Computed values

Compound	Symmetry	System	Method	Remark	Result	measured
Ti3MoSi2	P-3m1, #164	using the Ti3MoAl2 cell parameters	DFT (r2SCAN)	-	e-ph resistivity at room temperature (I ∥ ab) 99.52 μΩ·cm; ρ_c (phonon-limited, 300 K) 60.06 μΩ·cm; λ 0.735; electron mean free path (EMFP) at room temperature 1.916 nm	-
tetragonal lanthanum vanadate	I41/amd, #141	-	DFT (r2SCAN)	-	V/N 15.2 A^3/atom	LaVO4 (P21/c): volume = 13.90 Å³/atom (293 K, diffraction)
LiGeBO4	I-4, #82	self-trapped electron	DFT (r2SCAN)	-	trapping energy 0.52 eV; level position below the CBM 2.40 eV; lattice distortion energy 1.88 eV; barrier height for site-to-site hopping 0.52 eV	-
trigonal ZrSe2 (0001)/m-LaVO4 (010) interface, fit 2	-	-	r²SCAN+rVV10 with HSE06 band edges	-	hole barrier from ZrSe2 into LaVO4 2.12 eV; electron barrier from LaVO4 into ZrSe2 -2.16 eV	-
ZrNb2Fe9	R-3m, #166	-	DFT (r2SCAN)	-	ρλ figure of merit along the worst transport axis 26.9 ×10⁻¹⁶ Ω m²; degree of transport spin polarisation 3 %	-
burpalite (Na2CaZrSi2O7F2)	-	substitutional chlorine impurity at the oxygen site, at (0.13, 0.52, 0.23), Wyckoff 4e, for the growth condition that minimizes the defect's E_f	r²SCAN with HSE06 band edges	further charges may be stable	formation energy in the +1 charge state with the Fermi level at the valence band maximum -2.07 eV	-
LaLiOSe	P4/nmm, #129	-	DD-RSH-CAM	-	computed lowest direct bandgap 4.325 eV	-
marcasite iron disulphide	Pnnm, #58	electrons	r²SCAN with spin–orbit coupling	The undoped crystal's own electrons and holes change the coefficient by 10 μV/K or more up to 10¹⁸ per cm³ at 900 K, and the second set's often at heavier doping and lower temperature too. Those values hang on the gap, and on giving electrons and holes the same relaxation time. r2SCAN usually makes a gap too narrow. HSE06 gives these bands a gap of 2.23 eV	thermoelectric power (TEP) at 600 K with doping of 1e+18 per cubic centimetre -832 μV K⁻¹; thermoelectric power (TEP) at 600 K with doping of 1e+19 per cubic centimetre -633 μV K⁻¹; thermoelectric power (TEP) at 600 K with doping of 1e+20 per cubic centimetre -436 μV K⁻¹; thermoelectric power (TEP) at 600 K with doping of 1e+21 per cubic centimetre -244 μV K⁻¹	-
Mg2Ni3In3	P63/mcm, #193	-	DFT (r2SCAN)	-	width of the hyperbolic region 0.00 eV; mean imaginary part of the interband dielectric function from 800 to 2500 nm 44	-
ZrW2O7	Pc, #7	-	r²SCAN+rVV10	-	magnetization M 0.00 μB/atom	-
MgCuNiIn	F-43m, #216	-	rSCAN	-	near-Fermi-level density of states (DOS, window half-width ≈ 0.2 eV) 0.358 states/eV per atom; mean Fermi speed 9.086 10⁵ m/s	-
magnesium tantalate	Pmn21, #31	absolute temperature 300 K	DFT (r2SCAN)	-	phonon frequency below which 50% of the heat is carried for a grain size of 100 nm 85 1/cm; phonon frequency below which 90% of the heat is carried for a grain size of 100 nm 177 1/cm	-
hexagonal Cr5Si3	P63/mcm	(10-10) surface	DFT (r2SCAN)	-	vacuum work function 4.94 eV	-
TaNi5	F-43m, #216	-1.2% [111] uniaxial strain	PET-MAD-S 1.6 (machine-learned potential)	-	energy difference ΔE with respect to the unstrained lattice 1.678 meV/atom; axial stress under uniaxial loading (tensile positive) -3.912 GPa	-
NaSnN	P63mc, #186	-	TM	doubtful: it includes the strain energy of another functional's geometry	formation energy per atom -0.21 eV per atom	-
Mn8Ga4CN3	P-3m1	-	DFT (r2SCAN)	-	ρλ figure of merit along the worst transport axis 49.8 ×10⁻¹⁶ Ω m²	-
In3Al2AsSb4	R3m, #160	under biaxial strain of -1% in the (10-10) plane	r²SCAN0	-	computed lowest direct bandgap 1.145 eV	-
Ba2ZnN2	I4/mmm, #139	(110) face, Ba2ZnN2 termination above Ba2ZnN2	DFT (r2SCAN)	-	energy of occupied surface states above the valence band maximum 0.18 eV; direction-averaged surface stress (tensile positive) 0.9 N/m	-
orthorhombic LaYO3 (100) on a cubic antiperovskite Ca3PN (110) substrate	-	-	r²SCAN+rVV10	-	work of separation 1.05 J/m^2; shortest interfacial contact distance 2.26 Å; dipole-induced potential shift at the interface 0.91 eV	-
Li4Ba2SrCaP4	C2/m, #12	-0.75% [100] uniaxial strain	DFT (r2SCAN)	-	V/N 22.9 A^3/atom	-
cubic BaSe (100) on a cubic Mg2Ge (110) substrate	-	-	r²SCAN+rVV10	-	work of separation 0.512 J/m^2; shortest interfacial contact distance 2.73 Å; dipole-induced potential shift at the interface -1.22 eV	-
Lu6FeSb2	P-62m, #189	(11-20) face, 2 Lu termination above FeSb2 and, on the other side, Lu termination above 2 Lu	DFT (r2SCAN)	-	surface energy γ̄ (mean of top and bottom surfaces) 1.05 J/m^2; mean surface stress (f_xx + f_yy)/2 (tension positive) 0.9 N/m	-
Al6N2P3As	P3m1, #156	under biaxial strain of +2% in the (0001) plane	DFT (r2SCAN)	-	lattice parameter a 3.709 Å; unit-cell edge length c 17.78 Å; mass density 2.804 g/cm³; mean NN distance 2.149 Å; shortest center-to-vertex distance in the Al coordination polyhedron 1.877 Å; longest Al–neighbour distance in the first coordination sphere 2.446 Å	-
Li8N2Te	I41md	-	DFT (r2SCAN)	-	shear modulus of elasticity 39.6 GPa; Young's modulus E 94.0 GPa; Poisson ratio (ν) 0.19; mass density 2.68 g/cm³; inverse volume compressibility 50.1 GPa; universal anisotropic index 0.02	-